* Sr$_2$Cu$_2$CoO$_2$S$_2$ in I4/mmm: r²SCAN u$_{rms}$ of Sr along c at 298 K 0.087 Å, u$_{rms}$,⊥c(Sr, 298 K) 0.084 Å, u$_{rms}$ of Cu along c at 298 K 0.130 Å, u$_{rms}$,⊥c(Cu, 298 K) 0.147 Å, u$_{rms}$ of Co along c at 298 K 0.104 Å, u$_{rms}$,⊥c(Co, 298 K) 0.065 Å
* La$_2$Pt$_2$Ag in P4/mbm: r²SCAN DOS at the Fermi level 0.69 per eV per atom
* BaAgAuSe$_2$ in Cmme, p-type conduction: HSE06 + spin-orbit coupling S (900 K, doping 1e+18 cm⁻³) 527 μV K⁻¹, S (900 K, doping 1e+19 cm⁻³) 332 μV K⁻¹, S (900 K, doping 1e+20 cm⁻³) 153 μV K⁻¹
* CaRh$_2$O$_4$ in Fd$\bar{3}$m, at 600 kelvin: r²SCAN cubic anharmonicity of the forces at classical thermal amplitudes as a percentage of the harmonic term 21, percent of heat-carrying phonon scattering due to four-phonon processes 8, Wigner coherence term as a percentage of total κ$_L$ 8
* MnSn$_2$I$_6$ in P$\bar{3}$1m: r2SCAN+U+rVV10 root-mean-square displacement of Mn along one axis at 298 K 0.165 Å, root-mean-square displacement of Sn along one axis at 298 K 0.163 Å, root-mean-square displacement of I along one axis at 298 K 0.163 Å
* SrCoNiSi$_2$ in I$\bar{4}$m2: r²SCAN N_4d(E$_F$) of Sr in states/(eV·Sr atom) 0.32, N_3d(E$_F$) of Co in states/(eV·Co atom) 0.52, N_3d(E$_F$) of Ni in states/(eV·Ni atom) 0.31, N_3p(E$_F$) of Si in states/(eV·Si atom) 0.30
* Fe$_2$Ni$_{12}$AlGa in I4/mmm: MACE-MPA-0 (machine-learned potential) formation enthalpy -0.23 eV/atom
* RbNbN2 in Pbca, (101) surface: r²SCAN γ$_{surf}$ 1.45 J/m²
* corundum-type Mg$_4$Nb$_2$O$_9$: r²SCAN elastic constant C$_{11}$ 290 GPa, elastic constant C$_{12}$ 123 GPa, elastic constant C$_{13}$ 84.9 GPa, elastic constant C$_{33}$ 279 GPa, elastic constant C$_{44}$ 70.1 GPa, elastic constant C$_{14}$ 15.4 GPa
* monoclinic LaPO$_4$: optB86b-vdW volume per atom 12.8 A^3/atom; vs observed: volume 12.74 Å³/atom (diffraction)
* Ti$_2$Se in P6$_3$/mmc, at the lattice parameters of Zr$_2$Se: vdW-DF3-opt1 near-Fermi-level density of states (DOS, window half-width ≈ 0.2 eV) 0.940 states/eV per atom
* V$_2$MnIr$_2$Ru in I4mm: WC near-Fermi-level density of states (DOS, window half-width ≈ 0.4 eV) 1.206 states/eV per atom, spin polarization P close to the Fermi level -16.24 %, largest local magnetic moment (spin contribution) 3.436 Bohr magnetons
* Sc$_4$Sb$_3$Se in Cmmm: r²SCAN volume per atom 24.2 A^3/atom
* La$_2$PtCu in Pmc2$_1$: r²SCAN (remark: metallic, and in good metals electrons carry most of the heat) ratio of bulk modulus to shear modulus 4.36, longitudinal wave velocity 3.22 km/s, transverse wave speed c$_T$ 1.35 km/s, average acoustic velocity 1.53 km/s, T$_D$ 155 K, minimum lattice thermal conductivity κ$_{min}$ 0.38 W m-1 K-1
* CeZrN$_2$Te in P2$_1$/m: r²SCAN shortest Zr–N distance 2.10 Å, shortest Ce–N distance 2.25 Å, shortest Zr–Te distance 3.07 Å
* K$_2$Mg(H$_2$P$_2$O$_7$)$_2$·2H$_2$O in P$\bar{1}$: HSE computed E$_g$^dir 7.37 eV, computed band gap in the presence of spin-orbit coupling 7.37 eV
* amorphous Al$_{19}$Ni$_{44}$P$_{10}$Ti$_{27}$: r²SCAN (remark: a learned potential made the glass; some cells are partly ordered) harmonic phonon specific heat at 500 K 0.510 kJ/(kg K), harmonic phonon specific heat at 600 K 0.516 kJ/(kg K)
* In$_2$Ge$_2$Te$_5$ in P1: r2SCAN+rVV10 computed E$_g$^dir 0.99 eV
* C40 TaGe$_2$, (0001)-oriented surface: r²SCAN WF 4.43 eV
* Ag$_2$MgSnS$_4$ in I$\bar{4}$, V$_\text{S}$: r2SCAN with HSE06 band edges (remark: further charges may be stable) emission linewidth at 300 K for electron capture by the +1 charge state 0.42 eV
* WBrCl$_3$ in P$\bar{1}$: r2SCAN+U+rVV10 shortest W–Cl distance 2.32 Å, shortest W–Br distance 2.58 Å
* NbCo$_2$Zn in Fm$\bar{3}$m: r2SCAN + spin-orbit coupling anisotropy constant K -0.81 MJ/m³, MCA energy -0.13 meV per magnetic atom
* HfAg$_2$ in P4/nmm, under 2.5 GPa pressure: HSE (remark: doubtful) near-Fermi-level density of states (DOS, window half-width ≈ 0.2 eV) 0.218 states/eV per atom
* YZnAsO in P4/nmm, F$_\text{O}$: r2SCAN with HSE06 band edges (remark: further charges may be stable) transition level ε(+/-) measured from the VBM 1.78 eV, transition level ε(+/-) measured down from the CBM 0.02 eV